Curie-Weiss temperature: calculated and measured

rhombohedral Cr2S3 (R-3). Calculations give -137 K with DFT-r2SCAN. Experiment gives -610 K (rhombohedral, fitted over 245-940 K), -585 K (trigonal, Curie-Weiss fit above 300 K) and -636 K (β).

Fe2SiO4 (Pnma). Calculations give -62 K with r2SCAN+U. In the lab it is -37 K (fayalite).

LuVO3 perovskite. Calculations give 133 K with r2SCAN fit to orders and 71 K with r2SCAN+U. Measurements give -250 K and -220 K (distorted perovskite, annealed sample, magnetic susceptibility).

RbNiBr3 (P63/mmc). Calculations give -47 K with r2SCAN+U+rVV10. Measurements give -156 K and -155 K.

Gd2Sn2O7 (Fd-3m). Calculations give -15 K with DFT-r2SCAN. Experiment gives -8.6 K and -10 K (pyrochlore, approximate).

Mn3(SeO3)3·H2O (P-1). Calculations give -41 K with r2SCAN+U. In the lab it is -52 K (from a fit above 100 K, by magnetic susceptibility).

olivine Mn2GeO4. Calculations give -109 K with r2SCAN+U. In the lab it is -162 K (α, olivine, powder, Curie-Weiss fit above 60 K, magnetic susceptibility).

spinel CdCr2S4 (Fd-3m). Calculations give 242 K with DFT-r2SCAN. Measurements give 156 K (spinel) and 152 K (spinel).

γ-MnS. Calculations give -1285 K with r2SCAN+rVV10 fit to orders and -937 K with DFT-r2SCAN. Measurements give -938 K (γ).

herbertsmithite (Cu3Zn(OH)6Cl2). Calculations give -102 K with r2SCAN+U. Measurements give -314 K (roughly) and -300 K (herbertsmithite).

LaFeO3 perovskite (Pnma). Calculations give -831 K with DFT-r2SCAN and -1019 K with r2SCAN+U fit to orders. Measurements give -2000 K (very approximate, Curie-Weiss law poorly obeyed).